{"compound": "rhombohedral Hf-Mn-Ga compound Hf2Mn3Ga", "space_group": "R-3m, No. 166", "method": "PBEsol+DMFT", "electronic specific heat coefficient Cel/T [mJ/(mol K²)]": 23.664}
{"compound": "trigonal Ta2VSnSe8 (tantalum vanadium tin selenide)", "space_group": "P3m1, No. 156", "system": "-2% [11-20] uniaxial strain", "method": "PBEsol+DMFT", "electronic specific heat coefficient Cel/T [mJ/(mol K²)]": 24.85}
{"compound": "hexagonal Zr-Co-In compound Zr6CoIn2", "space_group": "P-62m, No. 189", "method": "PBEsol+DMFT", "electronic specific heat coefficient Cel/T [mJ/(mol K²)]": 34.407}
{"compound": "tetragonal Ti-Ag compound TiAg8", "space_group": "I4/mmm, No. 139", "method": "PBEsol+DMFT", "electronic specific heat coefficient Cel/T [mJ/(mol K²)]": 33.327}
{"compound": "rhombohedral Co-Pd-Ni compound Co2PdNi4", "space_group": "R3m, No. 160", "system": "(11-20) surface, film 3.8 angstroms in thickness", "method": "PBEsol+DMFT", "electronic specific heat coefficient Cel/T [mJ/(mol K²)]": 272.86}
{"compound": "VMoP2", "space_group": "P63/mmc", "method": "PBEsol+DMFT", "electronic specific heat coefficient Cel/T [mJ/(mol K²)]": 7.088}
{"compound": "orthorhombic ordered Zr0.5Ti0.5Si2", "space_group": "Pmma, No. 51", "system": "(100) surface, film 3.6 angstroms in thickness", "method": "PBEsol+DMFT", "electronic specific heat coefficient Cel/T [mJ/(mol K²)]": 4.002}
{"compound": "C54 TiSi2", "space_group": "Fddd", "method": "PBEsol+DMFT", "electronic specific heat coefficient Cel/T [mJ/(mol K²)]": 2.907, "measured": "Sommerfeld coefficient = 3.36 mJ/(mol K²) (from 1.6 to 22 K, from the heat capacity, on a single crystal)"}
{"compound": "Ni3Sb4", "space_group": "C2/m", "system": "at 7.5 GPa", "method": "PBEsol+DMFT", "electronic specific heat coefficient Cel/T [mJ/(mol K²)]": 8.078}
{"compound": "NiSiP2", "space_group": "P3m1", "system": "(11-20) surface, 5.2 Å film", "method": "PBEsol+DMFT", "electronic specific heat coefficient Cel/T [mJ/(mol K²)]": 4.244}
{"compound": "tetragonal Ta-Ir-Pt-Ni compound TaIrPtNi", "space_group": "I-4m2, No. 119", "method": "PBEsol+DMFT", "electronic specific heat coefficient Cel/T [mJ/(mol K²)]": 8.508}
{"compound": "monoclinic MoNbAs3 (molybdenum niobium arsenide)", "space_group": "C2/m, No. 12", "system": "-2.4% biaxial strain parallel to (100)", "method": "PBEsol+DMFT", "electronic specific heat coefficient Cel/T [mJ/(mol K²)]": 6.605}